First-principles data

ZrMoO4 (I41/amd)
functional: r2SCAN+U+rVV10
rigidity modulus: 142 GPa
E: 364 GPa

Ti<sub>2</sub>V<sub>2</sub>CN<sub>3</sub> (11-20) surface (R-3m, No. 166), 7.4 Å thick film
functional: MACE-MPA-0 (machine-learned potential)
surface energy: 2.18 J/m²

CaY2Ag3 (P4/mmm)
functional: r²SCAN
L*: 70
redness (a*): 9
b* coordinate in CIELAB colour space: 6
colour coordinate C* (CIELAB): 11

HfZr<sub>5</sub>N<sub>8</sub> (P2<sub>1</sub>/m, No. 11)
functional: r²SCAN
E<sub>f</sub>: -1.82 eV/atom

Sc2(SeO3)3 (P63/m)
functional: a fit to the RPA's screening (on r2SCAN's bands)
range-separation parameter μ: 1.30 Å⁻¹

CaMgInSn (Pmmm, No. 47)
functional: r²SCAN
L*: 87
redness (a*): 1
b* coordinate in CIELAB colour space: 3
colour coordinate C* (CIELAB): 3

Ti<sub>6</sub>Pd<sub>7</sub>Al<sub>16</sub> (Fm-3m, No. 225)
functional: r²SCAN
volume-normalized absorption cross section of a small nanosphere in water (400–700 nm): 14 μm²/μm³
volume-normalized absorption cross section of a small nanosphere in water (700–1350 nm): 4.4 μm²/μm³

Ag<sub>3</sub>SbSe<sub>2</sub>S<sub>2</sub> (C2, No. 5), mobile holes (h⁺)
functional: HSE06 with spin–orbit coupling
thermopower at room temperature for a doping level of 1e+18 cm⁻³: 436 μV/K
thermopower at room temperature for a doping level of 1e+19 cm⁻³: 246 μV/K
thermopower at room temperature for a doping level of 1e+20 cm⁻³: 109 μV/K
thermopower at room temperature for a doping level of 1e+21 cm⁻³: 72 μV/K

C<sub>7</sub>H<sub>7</sub>AsO<sub>4</sub> (P2<sub>1</sub>/c, No. 14)
functional: r2SCAN+rVV10
arsenic 4p occupation number per atom: 2.1
VBM-referenced center of mass of the occupied As 4p partial DOS: -3.26 eV
oxygen 2p occupation number per atom: 4.8
VBM-referenced center of mass of the occupied O 2p partial DOS: -3.90 eV

TaTiVN<sub>3</sub> (P3, No. 143)
functional: PET-OMat-S (machine-learned potential)
E<sub>f</sub>: -1.18 eV/atom

Hf<sub>2</sub>Pt<sub>2</sub>InSb (001) surface (I-42d, No. 122), terminated by a half-occupied layer of Pt over Hf<sub>2</sub>InSb, from the bulk band edges
functional: r²SCAN
E<sub>vac</sub> − E<sub>VBM</sub>: 4.67 eV

MoO<sub>3</sub> (P2<sub>1</sub>, No. 4)
functional: r²SCAN
volume: 13.4 Å³/atom
observed: MoO3 (Pnma): volume 12.69 Å³/atom (diffraction)

RbKAs<sub>3</sub> (Fmmm, No. 69)
functional: r2SCAN+rVV10
rubidium 4p occupation number per atom: 6.0
VBM-referenced center of mass of the occupied Rb 4p partial DOS: -12.28 eV
potassium 3p occupation number per atom: 6.0
VBM-referenced center of mass of the occupied K 3p partial DOS: -14.78 eV
arsenic 4s occupation number per atom: 1.7
VBM-referenced center of mass of the occupied As 4s partial DOS: -10.93 eV

amorphous Zn69In24W7 oxide
functional: r2SCAN+rVV10
remark: a learned potential made the glass
electronic dielectric constant: 4.39
ε(0): 15.9

Cd<sub>4</sub>ZnSTeSe<sub>3</sub> (C2, No. 5), +2.4% strain along [010], no Poisson relaxation
functional: HSE
calculated min. direct gap: 1.409 eV

VNiIrGa (I-4m2, No. 119)
functional: r2SCAN with spin–orbit coupling
Ni orbital moment for magnetization along the a axis: 0.013 μB

CrMn2GaC (P4/mmm)
functional: r²SCAN
Cr 3d partial density of states at the Fermi level per eV per Cr atom: 0.77
Mn 3d partial density of states at the Fermi level per eV per Mn atom: 0.37
Ga 4s partial density of states at the Fermi level per eV per Ga atom: 0.012
Ga 4p partial density of states at the Fermi level per eV per Ga atom: 0.14
C 2p partial density of states at the Fermi level per eV per C atom: 0.085

Ta<sub>3</sub>FeAl<sub>2</sub>C (Fd-3m, No. 227)
functional: r²SCAN
Ta-site V<sub>zz</sub>: -24.4 ×10²¹ V/m²
EFG asymmetry (Ta): 0.47
modulus of the tantalum nuclear quadrupole coupling e²Qq/h: 1871 MHz
highest ν<sub>NQR</sub>(Ta): 392 MHz
Fe-site V<sub>zz</sub>: -3.54 ×10²¹ V/m²
EFG asymmetry (Fe): 0.11

NiPd<sub>4</sub>Pt (P2/m, No. 10)
functional: r²SCAN
logarithmic derivative of the magnetic moment with respect to volume: 0.74
incompressibility K: 191 GPa

delta-NiIn
functional: r²SCAN
nickel 3d occupation number per atom: 9.0
E<sub>F</sub>-referenced center of mass of the occupied Ni 3d partial DOS: -1.75 eV
indium 5s occupation number per atom: 1.1
E<sub>F</sub>-referenced center of mass of the occupied In 5s partial DOS: -6.73 eV
indium 5p occupation number per atom: 2.4
E<sub>F</sub>-referenced center of mass of the occupied In 5p partial DOS: -4.19 eV

rhombohedral GeTe(11-20) covered by B<sub>4</sub>C(010)
functional: r2SCAN+rVV10
minimum interfacial distance: 2.04 Å
interfacial dipole: -0.50 eV

NaNi2CoF8 (Cmmm)
functional: r2SCAN+U
hole effective mass along the a axis: 12 m0
b-axis hole effective mass: 20 m0

LaMgCuGa<sub>2</sub> (I-4m2, No. 119)
functional: r²SCAN
real part of the relative permittivity at 633 nm: -3.0
imaginary permittivity ε″ at 633 nm: 17

K<sub>2</sub>Cu(SO<sub>4</sub>)Cl<sub>2</sub> (Pnma, No. 62)
functional: HSE
size of the largest magnetic moment inside any copper atomic sphere: 0.70 μB

AgCd<sub>2</sub>GaSe<sub>4</sub> (Cm, No. 8)
functional: evGW0
calculated electronic band gap: 0.63 eV
observed: AgCd2GaSe4 (phase not stated): band gap 1.74 eV (77 K, approximate value)

ScPtZn<sub>4</sub> (Pmma, No. 51)
functional: r²SCAN
N(E<sub>F</sub>) including spin-orbit coupling: 0.40 per eV per atom
cohesive energy with SOC: 2.96 eV/atom

Ti(0001)/LaScO<sub>3</sub>(001) (orthorhombic perovskite structure) interface
functional: r2SCAN+rVV10
remark: this method failed a lab check: a work of adhesion's change between two substrates
work of separation W<sub>sep</sub>: 2.40 J/m²
interfacial work of adhesion (bounded above by 2γ of the metal): 2.40 J/m²
equilibrium contact angle: 90.2 °

ErAsTe (Pnma, No. 62), at a temperature of 600 K
functional: r²SCAN
κ<sub>L</sub> along a: 2.0 W/mK
lattice thermal conductivity κ<sub>l</sub> in the b direction: 2.9 W/mK
lattice part of the thermal conductivity along c: 1.5 W/mK

Na<sub>2</sub>Zn<sub>2</sub>TeO<sub>6</sub> (C2/m, No. 12)
functional: r²SCAN
E<sub>hull</sub>: 0.0 meV atom⁻¹
cohesive energy (E<sub>coh</sub>): 3.82 eV/atom
density ρ: 5.03 g/cc
ΔE<sub>f</sub> with SOC: -1.594 eV/atom

Zn<sub>2</sub>GaAsO<sub>6</sub> (C2/c, No. 15)
functional: HSE
calculated electronic band gap: 3.92 eV

Hf<sub>2</sub>N<sub>2</sub>S (Immm, No. 71), S vacancy defect (VS)
functional: r2SCAN with HSE06 band edges
ZPL (h⁺ capture at q = 0): 1.91 eV
E<sub>rel</sub> (h⁺ capture at q = 0): 0.48 eV
⟨ħω⟩ (h⁺ capture, initial q = 0): 40 meV
lower bound on the Huang–Rhys factor S for hole capture in charge state 0: 11.9
classical activation barrier to radiationless hole capture at a centre of charge 0: 1.08 eV
PL peak position for radiative hole capture by the 0 charge state: 1.44 eV

Cs3Tl2Br7 (I4/mmm)
functional: r2SCAN+rVV10
average Cs Bader charge: 0.87 e
average Tl Bader charge: 0.88 e
average Br Bader charge: -0.62 e